Calculated properties

Calculations on TcAu2Tl5 (P3) with r2SCAN yield a formation enthalpy of 0.0 eV per atom.
Calculations on Hf3SnC4 (Pm) with PET-OMat-S (machine-learned potential) yield a formation enthalpy of 0.2 eV per atom.
Calculations on orthorhombic ordered Sc₀.₅Al₀.₅N (No. 25) with PBEsol yield a formation enthalpy of -1.6 eV per atom.
With LDA, we obtain for ScAlTe3 (P21/m) a formation enthalpy of -0.7 eV per atom.
Calculations on Mn2Pd3Zn (P2/m) with r2SCAN yield a formation enthalpy of -0.6 eV per atom.
Calculations on Pt5Ni7 (C2/m) with HSE06 (remark: doubtful: it includes the strain energy of another functional's geometry) yield a formation enthalpy of -0.3 eV per atom.
With r2SCAN, we obtain for ScTiCu4ZnGa (P4/mmm) a formation enthalpy of -0.3 eV per atom.
With HSE06+D3(BJ), we obtain for rhombohedral LuHI (No. 166) a formation enthalpy of -1.3 eV per atom.
Calculations on orthorhombic Ti₂NiRh₅ (No. 55) with r2SCAN yield a formation enthalpy of -0.6 eV per atom.
Calculations on tetragonal SrAgGaN (No. 129) with PET-MAD-S 1.6 (machine-learned potential) yield a formation enthalpy of -0.5 eV per atom.
With r2SCAN, we obtain for orthorhombic Sr₄Pt₃P (No. 25) a formation enthalpy of -1.0 eV per atom.
Calculations on tetragonal Ba₄Ta₆O₁₃ (No. 139) with r2SCAN yield a formation enthalpy of -2.9 eV per atom.
With r2SCAN, we obtain for Sc2AlN3 (Cmc21) a formation enthalpy of -1.9 eV per atom.
Calculations on monoclinic Sr₂Ca₂Mg₂P₂BiSb (No. 8) with PBEsol yield a formation enthalpy of -1.0 eV per atom.
With r2SCAN, we obtain for tetragonal Hf₃Fe₂Co (No. 123) a formation enthalpy of -0.2 eV per atom.
With r²SCAN+rVV10, we obtain for monoclinic Y₂Si₂O₇ (No. 5) a formation enthalpy of -3.5 eV per atom.
With r²SCAN+rVV10, we obtain for monoclinic ordered Hf₀.₇₅Ti₀.₂₅Te₂ (No. 12) (remark: doubtful: it includes the strain energy of another functional's geometry) a formation enthalpy of -0.9 eV per atom.
Calculations on tetragonal WCo₇ (No. 139) with PBEsol yield a formation enthalpy of 0.0 eV per atom.
Calculations on NbWCrMn (F-43m) with r2SCAN yield a formation enthalpy of 0.1 eV per atom.
With r2SCAN, we obtain for hexagonal Au₃Bi (No. 194) a formation enthalpy of 0.1 eV per atom.
Calculations on orthorhombic HoRuGe (No. 62) with r2SCAN yield a formation enthalpy of -0.8 eV per atom.
With r2SCAN, we obtain for monoclinic AgAu₇In₂Sb₂ (No. 12) a formation enthalpy of -0.1 eV per atom.
With PBEsol, we obtain for tetragonal ordered InP₀.₅As₀.₂₅Sb₀.₂₅ (No. 121) a formation enthalpy of -0.1 eV per atom.
With r²SCAN, corrected for spin-orbit coupling, we obtain for L12 TaRh₃ a formation enthalpy of -0.6 eV per atom.
Calculations on rhombohedral Lu₂NiTiO₆ (No. 148) with r²SCAN+U yield a formation enthalpy of -3.1 eV per atom.
Calculations on trigonal TiTaSTe₃ (No. 156) with RPA@r²SCAN yield a formation enthalpy of -0.8 eV per atom.
Calculations on tetragonal Cs₂UO₄ (No. 139) with HSE06 yield a formation enthalpy of -2.7 eV per atom. Measurements on Cs2UO4 (I4/mmm) find a formation enthalpy of -1930 kJ/mol (298.15 K, solution calorimetry).
With r²SCAN+rVV10, we obtain for orthorhombic C₄H₅BK₂O₇ (No. 19) a formation enthalpy of -1.3 eV per atom.
With r2SCAN, we obtain for Tm2Pd3In (P-3m1) a formation enthalpy of -0.9 eV per atom.
Calculations on triclinic Ra₂Os₇O₁₈ (No. 2) with r2SCAN yield a formation enthalpy of -1.4 eV per atom.
With r²SCAN+rVV10, we obtain for orthorhombic Hg₂TlBr (No. 63) a formation enthalpy of -0.4 eV per atom.
Calculations on orthorhombic YbRuO₃ (No. 62) with r²SCAN+rVV10 (remark: doubtful: it includes the strain energy of another functional's geometry) yield a formation enthalpy of -2.3 eV per atom.